Calculated properties

- GaAlP2 (R3m, #160): PET-MAD-S 1.6 (machine-learned potential) κl,avg (300 K) 52.23 W m-1 K-1, in-plane (⊥ c) lattice thermal conductivity at 300 K 56.86 W m-1 K-1, c-axis component of the lattice thermal conductivity tensor at 300 K 42.97 W m-1 K-1, κl,avg (300 K, no isotope scattering) 53.49 W m-1 K-1
- KHSO5·H2O (C2/c, #15): r2SCAN+rVV10 net magnetization 0.00 μ_B/atom
- Cs4HgBi2 (R-3m, #166): a learned potential, Reuss's bound at 300 K, on a structure that the potential relaxed and DFT didn't bulk modulus in the Reuss approximation at 300 K computed with a machine-learned force field 10.2 GPa
- CaSm2BeO5 (P212121): HSE06 (remark: 4f levels left out) theoretical Eg 5.67 eV
- KSmHf2O6 (Pmn2_1, #31): r2SCAN static k value 23.1
- CsPbBr3 (P6_3/mmc, #194): r2SCAN+rVV10 (remark: without LO-TO splitting) highest optical phonon frequency at Γ 151 cm-1
- antifluorite Li2Se: PET-OMAD-S (machine-learned potential) Poisson's ratio (Voigt–Reuss–Hill average) 0.214, longitudinal wave speed cL in a polycrystal 4.730 km s⁻¹, transverse acoustic velocity vT in polycrystalline form 2.853 km s⁻¹, Debye temperature derived from elastic moduli 361.5 K
- zavaritskite (BiOF) (P4/nmm, #129): an optimally tuned hybrid with spin-orbit coupling theoretical Eg 4.44 eV; vs measured: optical gap 3.67 eV (from a Tauc plot for an indirect gap, at an unstated temperature, by diffuse reflectance, on a powder)
- LaYS2 (P4/mmm): PET-OMAD-S (machine-learned potential) G_VRH 33.54 GPa, E_VRH 90.08 GPa, highest phonon frequency at q = 0 for the cell used in the calculation 289.8 cm-1, ΔE_mix vs. Fm-3m LaS and Fm-3m YS 40.39 meV/atom, Poisson's ratio (Voigt–Reuss–Hill average) 0.343, longitudinal wave speed cL in a polycrystal 5.110 km s⁻¹
- Si2N2Te (Cmc21): r2SCAN net magnetization 0.00 μ_B/atom
- ZrTaCN (P3m1, #156): r2SCAN volume 11.6 A^3/atom
- Hf2ZrTiO8 (Cmmm, #65): HSEsol theoretical Eg 4.11 eV
- MgIn3 (I4/mmm): PBE shear modulus G 8 GPa, tensile modulus 23 GPa
- IrAl4Ge (I4/mcm, #140): r2SCAN net magnetization 0.00 μ_B/atom
- BaSrFe4O8 (P-31m, #162): r2SCAN+U theoretical density 4.59 g/cm³, energy relative to competing phases -20 meV/atom
- LiClF2 (C2): r2SCAN theoretical minimum direct energy gap 3.48 eV
- CsAlF4 (I4_1/a, #88): PBE theoretical density 3.06 g/cm³, energy relative to competing phases 16 meV/atom, crystal binding energy relative to isolated atoms 4.79 eV per atom
- rocksalt NaCl (Fm-3m, #225): PBEsol (remark: without LO-TO splitting) highest optical phonon frequency at Γ 171 cm-1; vs measured: NaCl (Fm-3m): highest zone-centre phonon 164 cm⁻¹ (film, far-infrared transmission)
- BaNiN (Cmcm, #63): r2SCAN volume 20.8 A^3/atom; vs measured: BaNiN (Pnma): volume 19.89 Å³/atom (diffraction)
- LuCoF6 (P-1, #2): r2SCAN+U theoretical density 5.02 g/cm³, energy relative to competing phases 46 meV/atom
- RbSb4O6Cl (P6/mmm): r2SCAN+rVV10 theoretical density 4.45 g/cm³, energy relative to competing phases 86 meV/atom, crystal binding energy relative to isolated atoms 4.04 eV per atom
- MnHF (Pmn21), double counting: following, kelvin: 600: PBEsol+DMFT at 600 K magnetic-ion contribution to the states at the poorer edge of the DMFT gap (0 if there is no gap or a wide band sets it) 46 %
- KCrCl2 (I4/mcm, #140): r2SCAN+U maximum local moment m_max 4.07 μB, net magnetization 0.00 T, energy of the lowest non-ferromagnetic order relative to the ferromagnetic state -65.2 meV per magnetic atom
- rock-salt BaTe (Fm-3m): PBEsol effective mass of electrons 0.35 mₑ